Calculated properties

r2SCAN+D3(BJ) predicts that orthorhombic N3Cl (No. 36) (pressurized to 8 GPa) has a lowest optical phonon frequency at Γ (imaginary shown as negative) of 106.7 1/cm.
DFT-r2SCAN gives Sr(NO2)2·H2O (P21) a stiffness coefficient c46 of -1.0 GPa.
DFT-r2SCAN gives Zn2GeVP4 (I-4) a crystallographic density D_x of 3.934 g/cm^3, a mean distance to the closest neighbouring atom of 2.331 Å, an a-axis length of 5.408 Å, a length of lattice vector c of 10.92 Å and an average distance from the V site to its 4 nearest neighbors of 2.313 Å.
r2SCAN with HSE06 band edges gives a Pt vacancy defect in rhombohedral Ba3ZnPtO6 (No. 167) (remark: further charges may be stable) an unpaired-spin count for q = +2 of 0.00, an unpaired-spin count for q = 0 of 0.00, an unpaired-spin count for q = -3 of 1 and an unpaired-spin count for q = -4 of 0.00.
r2SCAN+rVV10 gives Bi(0001) on a MoN-terminated MoN(11−20) substrate an ideal work of separation (W_sep) of 1.18 J/m² and an interlayer distance at the interface of 2.44 Å.
r2SCAN with HSE06 band edges gives a Si substitutional on P in rhombohedral Ag2Cd3P10 (No. 160) (3a position with (x, y, z) = (0, 0, 0.53)) an unpaired-spin count for q = 0 of 1 and an unpaired-spin count for q = -1 of 0.00.
r2SCAN+rVV10 gives monoclinic Tl2Pb2USe6 (No. 12) a ⟨q_Bader⟩(Tl) of 0.58 e, a ⟨q_Bader⟩(Pb) of 0.96 e, a ⟨q_Bader⟩(U) of 1.95 e and a ⟨q_Bader⟩(Se) of -0.84 e.
DFT-r2SCAN gives Ca2Mg5P3N2 (I4/mmm) a NN Mg–N separation of 2.06 Å, a NN Ca–N separation of 2.48 Å and a NN Mg–P separation of 2.83 Å.
r2SCAN+rVV10 gives monoclinic BaCuSiTe3 (No. 7) a K/G of 1.87, a longitudinal wave velocity of 2.93 km/s, a transverse speed of sound of 1.64 km/s, a Debye-averaged speed of sound of 1.82 km/s, a Θ_D of 173 K and a minimum phonon thermal conductivity of 0.35 W/(m K).
DFT-r2SCAN predicts that tetragonal Sc5Ga2Bi (No. 140) has a ⟨q_Bader⟩(Sc) of 1.30 e, a ⟨q_Bader⟩(Ga) of -2.07 e and a ⟨q_Bader⟩(Bi) of -2.13 e.
DFT-r2SCAN predicts that tetragonal La2Rh4GaGe3 (No. 115) has an electron–phonon coupling constant λ of 0.85, a share of the total EPC constant due to the three lowest-frequency phonon branches of 46 %, a SC transition temperature (Tc) of 4.3 K, an anisotropic superconducting transition temperature of 4.5 K, a superconducting transition temperature from the McMillan formula of 4.7 K and an Allen-Dynes superconducting critical temperature of 4.9 K.
r2SCAN+rVV10 predicts that a neutral Se vacancy defect in rhombohedral HgCd4Se5 (No. 160) (3a site (0, 0, 0.65), Se-rich conditions) has a defect formation energy without geometry optimisation of 2.42 eV and a Δμ_tot of 0.0 Bohr magnetons.
r2SCAN+rVV10 predicts that C18H24I2 (P-1) has a zz component of the I electric-field-gradient tensor in its principal axis system of 90.7 ×10²¹ V/m², a (V_xx − V_yy)/V_zz at the I site of 0.05, an I quadrupolar coupling constant C_Q (absolute value) of 1508 MHz and a highest NQR transition frequency for I of 452 MHz.
DFT-r2SCAN gives MgAu3Al5 (Imm2) a magnetic moment of 0.00 Bohr magnetons per atom.
BLYP predicts that orthorhombic LiNiPO4 (No. 62) has a calculated lowest direct bandgap of 1.49 eV. As measured, it has an optical gap of 5.1 eV (powder, main absorption edge in diffuse reflectance).
DFT-r2SCAN predicts that trigonal Cu4Si3 (No. 164) has a volume per atom of 14.1 Å3/atom.
PET-OMAD-S (machine-learned potential) predicts that monoclinic TiAu6In (No. 12) has a volume per atom of 17.2 Å3/atom.
DFT-r2SCAN predicts that amorphous In58Sn31Si6W5 oxide (remark: a learned potential made the glass) has an ε_s of 16.554.
DFT-HSE06 gives monoclinic Ba5Co5O13F (No. 9) a calculated band gap of 2.00 eV.
DFT-HSE06 gives GaVMo3S8 (R3m) a calculated lowest direct bandgap of 0.67 eV.
DFT-PBEsol gives a neutral Au vacancy defect (8-fold site) in tetragonal LaAu5Ga2Sn (No. 123) (36-atom cell, μ_i = μ_i(pure element)) (remark: doubtful: a reported test of magnetic order or of stability may not show what is said of it) an energy of formation of 0.73 eV.
DFT-r2SCAN predicts that cubic Ag3CrO4F (No. 215) has a phonon contribution to the Helmholtz free energy (T = 50 K) of 49 meV atom⁻¹, a phonon contribution to the Helmholtz free energy (T = 100 K) of 43 meV atom⁻¹, a phonon contribution to the Helmholtz free energy (T = 200 K) of 21 meV atom⁻¹, a phonon contribution to the Helmholtz free energy (T = 298 K) of -10 meV atom⁻¹, a phonon contribution to the Helmholtz free energy (T = 600 K) of -143 meV atom⁻¹ and a phonon contribution to the Helmholtz free energy (T = 1000 K) of -375 meV atom⁻¹.
r2SCAN+rVV10 gives trigonal TbAl3Cl12 (No. 151) a K_0 of 8 GPa.
DFT-r2SCAN gives monoclinic Hf2RhGe (No. 11) an electron occupation of the 5d subshell per hafnium atom of 2.9, a centre of gravity of the occupied Hf 5d states with respect to the Fermi energy of -2.60 eV, an electron occupation of the 4d subshell per rhodium atom of 8.2, a centre of gravity of the occupied Rh 4d states with respect to the Fermi energy of -3.34 eV, an electron occupation of the 4s subshell per germanium atom of 1.3 and a centre of gravity of the occupied Ge 4s states with respect to the Fermi energy of -9.36 eV.